## Sn3TaSSe7 (space group Pm, no. 6)
rVV10 results
DOS near EF (about ±0.4 eV): 0.256 states/eV per atom

## Cu4Pd8Sc3Y (space group Immm, no. 71), +1.5% uniaxial strain along [001]
r2SCAN results
DOS near EF (about ±0.4 eV): 0.301 states/eV per atom
energy difference ΔE with respect to the unstrained lattice: 1.254 meV per atom
axial stress under uniaxial loading (tensile positive): 1.782 GPa

## V5BGe3 (space group P63/mcm, no. 193), Ti atom occupying a vanadium lattice site (Ti_V) (8-fold site), 1 in 20
WC results
DOS near EF (about ±0.4 eV): 0.713 states/eV per atom

## Ir3Ti (space group P63/mmc, no. 194), Nb atom occupying a Ti lattice site (Nb_Ti), 1 in 6
r2SCAN results
DOS near EF (about ±0.4 eV): 0.703 states/eV per atom

## NbVW2O10 (space group C2)
WC results
DOS near EF (about ±0.4 eV): 0.235 states/eV per atom
spin polarization near the Fermi level: 75.78 %
maximum atom-resolved spin moment: 1.447 μ_B

## Al3CoTi4 (space group Cm, no. 8), Pt atom occupying a Co lattice site (Pt_Co), 1 in 5
LDA results
DOS near EF (about ±0.4 eV): 0.976 states/eV per atom

## ZnCu2GeTe2S2 (space group Fmm2, no. 42)
LDA results
DOS near EF (about ±0.4 eV): 0.169 states/eV per atom

## Ga9Zr2Y (space group P4/mmm, no. 123)
r²SCAN+SOC results
remark: doubtful
DOS near EF (about ±0.4 eV): 0.362 states/eV per atom

## V2ZnO4 (space group I41/amd, no. 141)
GAM results
DOS near EF (about ±0.4 eV): 0.705 states/eV per atom
maximum atom-resolved spin moment: 1.766 μ_B
experiment: ordered moment 0.65 μB (for V, 1.8 K, neutron powder diffraction)

## copper(II) carbodiimide(100) surface (space group Cmcm, no. 63), 4.5 Å film
r2SCAN results
DOS near EF (about ±0.4 eV): 0.459 states/eV per atom

## ordered PtGe0.5Sn0.5 (space group Pmmn, no. 59), neutral Pt vacancy (V_Pt), 32-atom cell
HSE06 results
DOS near EF (about ±0.4 eV): 0.317 states/eV per atom

## Cu2NiBa (space group R3m, no. 160)
SOGGA results
DOS near EF (about ±0.4 eV): 0.602 states/eV per atom